cubic Ca₄Al₆O₁₃ (space group I-43m, cubic)
functional: r2SCAN meta-GGA
calculated least direct gap: 4.53 eV

MS2-LiB (space group P6₃/mmc, hexagonal)
functional: GGA-PBE
net moment: 0.00 μB/atom

nitronium nitrate (N₂O₅) (space group P6₃/mmc, hexagonal)
functional: HSE06 hybrid DFT
calculated band gap: 3.17 eV

rhombohedral GaTe (space group R3m, rhombohedral)
functional: r²SCAN+D3
volume: 30.4 Å³/atom
lab value: GaTe (C2/m): volume 29.94 Å³/atom (diffraction)

monoclinic Na₂POS₂ (space group C2/m, monoclinic)
functional: r²SCAN+rVV10
volume: 19.1 Å³/atom

bcc Ba
functional: GGA-PBE
density of states within about 0.4 eV of the Fermi level: 1.490 states/eV per atom

cubic RhTa₃ (space group Pm-3m, cubic)
functional: GGA-PBE
volume: 17.3 Å³/atom

orthorhombic TlInCl₂ (space group Pmma, orthorhombic)
functional: r²SCAN+rVV10
volume: 28.9 Å³/atom